First-principles data

[r²SCAN+SOC] PbSn2HgTe4 in P2/m: formation energy from the elements = -0.23 eV atom⁻¹
[DFT (r2SCAN)] CaMgIn2 intermetallic in Fm-3m, #225: real permittivity ε′ at 633 nm = -17, imaginary part of the dielectric function at 633 nm = 8.5
[MACE-MPA-0 (machine-learned potential)] VAl5 intermetallic in P6322, #182, (10-10) slab, 8.4 Å thick layer: γ_surf = 1.59 J m⁻²
[r²SCAN+DMFT at 600 K with a fixed double counting, paramagnetic] FeCo3 intermetallic in Fm-3m, #225, double counting: fixed, bands: r2scan, kelvin: 600: charge gap of the paramagnetic DMFT solution = 0.0 eV, largest long-lived local moment along one axis in paramagnetic DMFT = 2.22 Bohr magnetons, largest instantaneous local magnetic moment along one axis from DMFT = 2.58 Bohr magnetons
[PBEsol ΔSCF, scaled to measurement] pyrochlore La2Hf2O7 in Fd-3m: estimated lowest 4f→5d absorption energy of Ce³⁺ = 3.50 eV
[r²SCAN+SOC] lanthanum gallium silicide (La2GaSi) in Pmc21, #26: average DOS within approximately ±0.2 eV of the Fermi level = 0.894 states/eV per atom
[r²SCAN+rVV10 with HSE06 band edges] CaTiO3 (100)/BiAlO3 (11-20): hole barrier from the film into the substrate = -0.533 eV
[HSE06 + SOC] MgS0.0625Se0.9375/In0.5625Ga0.4375As on In0.5625Ga0.4375As(110): hole barrier from the first layer into the second layer = -1.910 eV, theoretical Eg(first layer) = 3.553 eV, theoretical Eg(second layer) = 0.599 eV
[DFT (r2SCAN)] BiInGeO5 in C2/c, #15: nearest-neighbour Ge–O distance = 1.75 Å, nearest-neighbour In–O distance = 2.03 Å, nearest-neighbour Bi–O distance = 2.11 Å
[DFT (LDA)] ZrAuSn2 intermetallic in P4/mmm, #123, cell parameters taken from ZrAuGe2: theoretical band gap = 0.00 eV
[r²SCAN+rVV10] amorphous Lu-doped Ta2O5 (10 cation % Lu) (remark: a learned potential made the glass): mass per unit volume = 7.818 g/cm^3, modulus of elasticity = 96.890 GPa, ⟨CN_cation⟩ = 5.856, avg. bond length = 2.000 Å, per-atom formation energy = -3.093 eV atom⁻¹
[r²SCAN+U] ε-FeO(OH) in Pmn21, at 600 K: 50% thermal conductivity accumulation frequency = 109 cm⁻¹, 90% thermal conductivity accumulation frequency = 272 cm⁻¹
[DFT (r2SCAN)] Sr4RhPt intermetallic in C2/c, #15: formation energy from the elements = -0.45 eV atom⁻¹
[DFT (r2SCAN)] magnesium beryllium sulfide (MgBeS2) in I-42d, #122, (110) slab, top layer S, then MgBe, from the bulk band edges: surface EA = 2.89 eV
[r²SCAN+rVV10] SrTeSe2 in Pm, #6: formation energy from the elements = -1.12 eV atom⁻¹
[HSE06 with r²SCAN's spin-orbit shift] PtTeS/ZrS2 van der Waals heterostructure: theoretical Eg(bottom layer) = 1.981 eV, theoretical Eg(top layer) = 1.230 eV
[r²SCAN + SOC] ScSb3S6 in P21/m, #11, conduction electrons (remark: The undoped crystal's own electrons and holes change the coefficient by 10 μV/K or more up to 10¹⁸ per cm³ at 900 K, and the second set's often at heavier doping and lower temperature too. Those values hang on the gap, and on giving electrons and holes the same relaxation time. r2SCAN usually makes a gap too narrow. HSE06 gives these bands a gap of 1.38 eV): maximum power factor divided by relaxation time at 300 K = 5.6 ×10¹⁰ W/(m K² s), maximum power factor divided by relaxation time at 600 K = 11 ×10¹⁰ W/(m K² s), maximum power factor divided by relaxation time at 900 K = 15 ×10¹⁰ W/(m K² s)
[DFT (r2SCAN)] Ti8Ga4CN3 in P-3m1, #164: PDOS(EF) of titanium 3d orbitals per eV per atom of Ti = 0.71, PDOS(EF) of gallium 4s orbitals per eV per atom of Ga = 0.011, PDOS(EF) of gallium 4p orbitals per eV per atom of Ga = 0.13, PDOS(EF) of carbon 2p orbitals per eV per atom of C = 0.024, PDOS(EF) of nitrogen 2p orbitals per eV per atom of N = 0.027
[DFT (r2SCAN)] YZr3Zn8 intermetallic in P3m1, #156: net spin moment = 0.38 μ_B/atom
[DFT (r2SCAN)] Ca2Zn4Ga3Sn intermetallic in P-4m2, #115 (remark: metallic, and in good metals electrons carry most of the heat): Pugh ratio (K/G) = 2.06, vl = 4.28 km s⁻¹, S-wave velocity VS = 2.33 km s⁻¹, average speed of sound = 2.60 km s⁻¹, ΘD = 286 K, minimum lattice thermal conductivity = 0.68 W/(m·K)
[hybrid DFT (HSE06)] Cs2ThIBr5 in I4mm, #107: theoretical minimum direct band gap = 4.62 eV, theoretical energy gap including spin-orbit interaction = 4.32 eV, theoretical SOC-corrected minimum direct gap = 4.32 eV
[DFT (r2SCAN)] iron carbide (Fe2C) in Pnnm, #58: local magnetic moment on Fe = 1.94 Bohr magnetons, local magnetic moment on C = -0.16 Bohr magnetons
[hybrid DFT (HSE06)] zinc aluminum chloride (ZnAl2Cl8) in C2/m, #12: theoretical band gap = 5.82 eV
[hybrid DFT (HSE06)] α-PbO2-type GeO2 in Pbcn, +1.8% shear strain between [001] and [010] (remark: without LO-TO splitting): top zone-centre optical mode = 835 cm⁻¹; vs measured: unstrained GeO2 (rutile-type, P42/mnm): highest zone-centre phonon 873 cm⁻¹ (300 K, micro-Raman spectroscopy)
[DFT (r2SCAN)] bismuth ruthenium tantalum oxide (Bi3RuTa12O36) in P1, #1: mean atomic volume = 12.7 Å^3/atom
[DFT (r2SCAN)] Cs2MgO2 in Ibam, (110) surface: depth of the valence band maximum below the vacuum level in semilocal DFT = 1.60 eV, surface electron affinity (semilocal DFT) = -0.96 eV
[r²SCAN+rVV10] GeO in Pca21, #29, 600 K: median heat-carrier MFP = 39 nm, median group speed of heat-conducting phonon modes = 2.3 km s⁻¹, median lifetime of the phonons responsible for heat conduction = 15 ps
[DFT (r2SCAN)] Ra2H3Cl in P-3m1, #164: electron band mass = 0.56 m_e
[LDA+U] cubic ZnO2, +3% equibiaxial strain in (001): lowest optical phonon frequency at Γ (imaginary shown as negative) = 140.7 cm⁻¹
[r²SCAN+rVV10] magnesium silver antimonide (Mg3AgSb3) in P21, #4: theoretical band gap = 0.45 eV
[DFT (r2SCAN)] sodium zinc sulfide (Na2ZnS2) in P21/c, #14: me* (7° from [100]) = 0.30 m_e, electron effective mass perpendicular to that direction = 0.27 m_e
[DFT (r2SCAN)] silver copper fluoride (Ag2Cu3F8) in C2/m, #12: elastic constant C46 = -3.6 GPa